First-principles data

We ran a hybrid's calculation of manganese's light (HSE06 ΔSCF on r²SCAN+U's structure, scaled to measurement) on ZnC2S2O6F6 (R-3) and found that its Mn²⁺ emission energy is 2.004 eV.